DFT results

rock-salt NaCl (space group Fm-3m) by DFT (PBE) -> conduction-band effective mass 0.40 m0
w-AlN, uniaxial strain ∥ [11-20]: +3%, transverse dimensions constant by DFT (PBEsol) -> conduction-band effective mass 0.29 m0
In2ZrSi3O9 (space group P63/m) by DFT (r2SCAN) -> conduction-band effective mass 1.05 m0
Ag2Cd5In4Se12 (space group I222) by r2SCAN+rVV10 -> conduction-band effective mass 0.11 m0
cubic BP, P = 10 GPa by DFT (r2SCAN) -> conduction-band effective mass 0.30 m0; vs experiment: BP (zincblende, F-43m) at ambient pressure: electron mass 0.67 m_e (300 K)
NaCl-type LiBr by DFT (LDA) -> conduction-band effective mass 0.34 m0
InAlN2 (space group Pmc2_1) by DFT (LDA) -> conduction-band effective mass 0.18 m0
InSn2I5 (space group I4/mcm) by r2SCAN+rVV10 -> conduction-band effective mass 0.33 m0
Be3Ga7AlI16 (space group P1) by r2SCAN+rVV10 -> conduction-band effective mass 0.71 m0
B1 AgCl, P = 4 GPa by DFT (r2SCAN) -> conduction-band effective mass 0.28 m0; vs experiment: AgCl (Fm-3m) at ambient pressure: electron mass 0.302 m_e
HgZnSnSe4 (space group I-4) by GLLB-SC -> conduction-band effective mass 0.13 m0
NaLi2Rh3O6 (space group C2/m) by DFT (PBEsol) (remark: doubtful) -> conduction-band effective mass 2.08 m0
Li2ZrN2 (space group P-3m1) by DFT (r2SCAN) -> conduction-band effective mass 0.83 m0
antifluorite Na2Se, P = 1 GPa by DFT (PBEsol) -> conduction-band effective mass 0.23 m0
Al2PSb (space group P-4m2), P = 2 GPa by DFT (PBEsol) (remark: doubtful) -> conduction-band effective mass 0.25 m0
Sc2LaAlO6 (space group R3) by MS2 (remark: doubtful) -> conduction-band effective mass 4.65 m0